Crystal, Symmetry, Case, expt., Method, Calculated band gap [eV]
KSnO(PO₄), "Pna2₁, orthorhombic", -, -, HSE06, 5.2
PdH₂Br₆, "C2/c, monoclinic", -, -, HSE06, 1.7
Pd5AgGa, P4/mmm, -, -, r²SCAN, 0.0
Pt3Pd, P63/mmc, -, -, LDA, 0.0
K2Co2PdSe4, Fmmm, -, -, HSE06, 1.6
Ir₀.₅Bi₁.₅Te₃, "R-3m, rhombohedral", random solid solution, -, HSE06, 0.7
PbGe₈Si₃, "P3m1, trigonal", "+2.25% shear, axes [1-100] and [11-20]", -, GFN1-xTB (tight binding), 0.0
Tl₂Sc₂USe₆, "C2/m, monoclinic", -, -, r2SCAN+rVV10, 0.6
fergusonite LaNbO₄ (110) surface, -, 14.6 Å thick layer, "bulk LaNbO4 (monoclinic fergusonite, C2/c): band gap 4.35 eV (powder, UV-vis diffuse reflectance)", LDA, 4.0
La8CuIn2, C2/m, -, -, r²SCAN, 0.0
Ba2HgTe2F2, P-4m2, -, -, HSE06, 1.9
Pd₂NiGe₄, "R-3m, rhombohedral", lattice fixed to that of Pd₂NiSn₄, -, r2SCAN+rVV10, 0.0
Gd₃Au₃Bi₄, "I-43d, cubic", -, -, HSE06, 0.7
Nb2Fe3Sn, P63/mmc, -, -, HSE06, 0.0
C₅H₄AgN₂O₆Re, "P2₁/c, monoclinic", -, -, HSE06, 2.8
PtTi₂Se₂Te₄, "P-6m2, hexagonal", -, -, rev-vdW-DF2, 0.0